First-principles data

Q: What does r2SCAN meta-GGA give for 4H hexagonal silver ((0001) in-plane biaxial strain of -4.5%, no out-of-plane cell relaxation)?
A: The (ρλ)_ab is 7.894 10⁻¹⁶ Ω m², the c-axis resistivity–mean free path product is 8.730 10⁻¹⁶ Ω m² and the mean in-plane normal stress in the tension-positive convention is -15.68 GPa.

Q: What does vdW-DF-cx give for Pb<sub>4</sub>Bi<sub>2</sub>Se [R-3m]?
A: The mean atomic volume is 32.2 Å^3/atom.

Task: estimate the r2SCAN, of the electrons alone, at long wavelengths result for BaMgPF [P4/nmm].
Answer: refractive index 2.254 and Δn 0.283

Task: estimate the DFT (PBEsol) result for HfPdPb [F-43m].
Answer: Poisson's ratio (Hill) 0.315, polycrystalline longitudinal sound velocity 3.946 km/s, transverse acoustic velocity v<sub>T</sub> in polycrystalline form 2.052 km/s and elastic-constant Debye temperature T<sub>D</sub> 246.0 K

Q: What does r2SCAN meta-GGA give for LiNbN2 [Fdd2]?
A: The magnetic moment is 0.00 μ_B/atom.

Task: estimate the DFT (PBEsol) result for blue gold (AuIn<sub>2</sub>) (+3% (111) biaxial strain) (remark: without LO-TO splitting).
Answer: highest optical phonon frequency at Γ 122 cm-1

Q: What does PET-OMAD-S (machine-learned potential) give for WSi<sub>2</sub>Ru [Fm-3m]?
A: The bulk modulus is 241 GPa.

Task: estimate the r2SCAN meta-GGA result for orthorhombic SrCuO<sub>2</sub>.
Answer: energy width ΔE of the transparent range above the lowest plasmon resonance 0.51 eV, energy width of the hyperbolic regime 2.08 eV, C* 22, lightness in CIE L*a*b* colour space 63, a* (CIE 1976 L*a*b*) 5 and b* 22

Task: estimate the rev-vdW-DF2 result for an ultrathin sheet of 2H-tungsten disulfide [P6<sub>3</sub>/mmc] (2-layer stack).
Answer: energy of cleavage 0.38 J m-2

Task: estimate the HSE (25% exact exchange, 33% in cubic BN) defect energies in mass action result for BAs doped to 10^18.5 cm⁻³ with beryllium, grown at 900 °C in 10^−3 bar of hydrogen with the anion chemical potential a fraction 0 of the way from the anion-poor to the anion-rich limit, and subsequently annealed at 575 °C.
Answer: log₁₀ of the free-hole density n<sub>h</sub> in cm⁻³ 18.36 and solute supersaturation Δμ -0.278 eV

Q: What does r2SCAN meta-GGA give for SrRe2O8 [P4/nnc]?
A: The static dielectric constant κ is 4.5.

Q: What does PET-MAD-S 1.6 (machine-learned potential) give for a V<sub>Nb</sub>[0] center in TaNb<sub>2</sub>N<sub>3</sub> [P-6m2] (24-site supercell, all Δμ = 0 relative to the elemental phases)?
A: The formation energy is 2.98 eV.

Task: estimate the DFT (PBE) result for Na<sub>2</sub>PdPb [F-43m].
Answer: calculated band gap 0.00 eV

Q: What does an optimally tuned hybrid with spin-orbit coupling give for CsK<sub>2</sub>As<sub>7</sub>P<sub>4</sub> [P1]?
A: The calculated band gap is 2.55 eV.

Task: estimate the r2SCAN meta-GGA result for Ti3O4(OH)4 [C2] (remark: without LO-TO splitting).
Answer: highest optical phonon frequency at Γ 3565 cm-1

Q: What does r2SCAN meta-GGA give for CeTi<sub>2</sub>Te<sub>6</sub> [R-3]?
A: The mean atomic volume is 32.3 Å^3/atom.

Q: What does r2SCAN+rVV10 give for FeGa<sub>3</sub>As<sub>4</sub> [P-4m2]?
A: The site magnetic moment (max.) is 3.32 μ_B, the magnetic polarization J is 0.00 T and the energy of the lowest non-ferromagnetic order relative to the ferromagnetic state is -392 meV per magnetic atom.

Task: estimate the DFT (PBE) result for BeZnS<sub>2</sub> [P-4m2] (ε_[001] = -2.4%, uniaxial).
Answer: electron effective mass 0.43 m0

Task: estimate the r2SCAN meta-GGA result for Ag<sub>2</sub>Sn [Cmcm].
Answer: mean atomic volume 19.8 Å^3/atom

Q: What does HSE06 hybrid DFT give for CsAgF<sub>5</sub> [P4/mmm]?
A: The calculated band gap is 1.31 eV.

Task: estimate the PET-MAD-S 1.6 (machine-learned potential) result for ordered Cd<sub>0.5</sub>Zn<sub>0.5</sub>Te [R3m].
Answer: mean atomic volume 31.7 Å^3/atom

Task: estimate the VASP (PBEsol with hybrid band edges) result for SnSe:Tl ([Tl] = 10^18.5 cm⁻³, growth temperature 360 °C, anion share 1).
Answer: log₁₀ of the free-hole density n<sub>h</sub> in cm⁻³ 18.61, log10 of the compensating charge density in cm⁻³ 12.1, log10 dopant solubility [cm^-3] 20.16 and solute supersaturation Δμ -0.453 eV

Task: estimate the r2SCAN+rVV10 result for BaMgSe<sub>2</sub> [Cmc2<sub>1</sub>].
Answer: static dielectric constant κ 9.7

Q: What does DFT-LDA give for CuAu3 [Pm-3m]?
A: The mean atomic volume is 15.5 Å^3/atom.
When CuAu3 (Pm-3m) is measured, the volume is 15.58 Å³/atom (diffraction).

Task: estimate the r2SCAN meta-GGA result for L21 MnCo<sub>2</sub>As.
Answer: ΔH<sub>f</sub> -0.19 eV/atom

Task: estimate the PBE+D3(BJ) result for AlB<sub>3</sub>N<sub>4</sub> [P-4m2] (-1.5% (100) biaxial strain).
Answer: strain-induced change in total energy 8.599 meV atom⁻¹ and mean in-plane normal stress in the tension-positive convention -13.29 GPa

Q: What does r2SCAN+rVV10 with independent particles and HSE06's gap, at 589 nm give for KAuBr<sub>2</sub> [I4/mcm]?
A: The birefringence Δn at 589 nm for a photon energy below the direct gap is 0.328 and the index of refraction at λ = 589 nm (if hν is below the direct bandgap) is 2.06.

Q: What does DFT (PBEsol) give for ZrSiC<sub>2</sub> [P3m1]?
A: The wavenumber of the lowest-lying optical phonon at the Brillouin zone centre (negative if imaginary) is 165.6 cm-1.

Task: estimate the HSE06 hybrid DFT result for rubidium hypophosphite [Imm2].
Answer: mean atomic volume 16.9 Å^3/atom
As measured, RbH2PO2 (Pnma) has a volume of 16.05 Å³/atom (298 K, diffraction).

Q: What does r2SCAN+rVV10 give for Lu<sub>2</sub>SnTe<sub>4</sub> [C2/m]?
A: The ΔH<sub>f</sub> is -1.15 eV/atom.

Task: estimate the DFT (PBEsol) result for a F<sub>i</sub>[0] center in GeSi<sub>2</sub> [P-3m1] (supercell size: 24 atoms).
Answer: displacement d<sub>max</sub> of the most displaced host atom 0.273 Å

Task: estimate the r2SCAN meta-GGA result for V<sub>2</sub>InC [P6<sub>3</sub>/mmc].
Answer: calculated density 7.17 g/cm3, decomposition energy ΔE<sub>d</sub> (compound minus competing phases) -15 meV atom⁻¹, atomization energy per atom 5.28 eV/atom and N(E<sub>F</sub>) 0.60 per eV per atom